Computed values

With DFT (LDA), we obtain for B2 cesium bromide (CsBr) a mean linear thermal expansivity at room temperature of 37.02 10⁻⁶/K, a Grüneisen parameter at room temperature of 2.044, a molar heat capacity at constant pressure and 300 K of 52.78 J/(mol K) and an entropy S at T = 298.15 K of 108.24 J/(mol K). When it is measured, the linear thermal expansion coefficient is 47.2 10⁻⁶/K (single crystal), the Grüneisen parameter is 1.93 (298.15 K, thermodynamic), the heat capacity is 52.9 J/(mol K) (298 K) and the standard entropy is 27.1 cal/(mol K) (298.15 K).
Calculations on TaMoSn (Pnma, no. 62) (element: Sn) with a learned potential, harmonic, at constant volume, on a structure that the potential relaxed and DFT didn't yield a harmonic heat capacity at 298 K by a learned potential of 71.7 J/(mol K).
Calculations on rock-salt tantalum carbide (TaC) (Fm3̄m, no. 225) with DFT-PBEsol yield a mean linear thermal expansivity at room temperature of 5.170 10⁻⁶/K, a Grüneisen parameter at room temperature of 1.919, a molar heat capacity at constant pressure and 300 K of 37.26 J/(mol K) and an entropy S at T = 298.15 K of 40.78 J/(mol K). When TaC (Fm-3m) is measured, the linear thermal expansion coefficient is 6.29 10⁻⁶/K (293 to 1373 K), the heat capacity is 36.8 J/(mol K) (298.15 K) and the standard entropy is 42.373 J/(mol K) (single crystal, 298.15 K).
Calculations on galena (lead sulfide) (PbS) with DFT-PBEsol yield a Grüneisen parameter at room temperature of 2.361, a molar heat capacity at constant pressure and 300 K of 50.48 J/(mol K) and an entropy S at T = 298.15 K of 89.96 J/(mol K). In experiments on PbS (Fm-3m), the Grüneisen parameter is 1.98 (polycrystal, 320 K), the heat capacity is 50 J/(mol K) (cubic, 273 K) and the standard entropy is 91.2 J/(mol K) (298.15 K, evaluated compilation).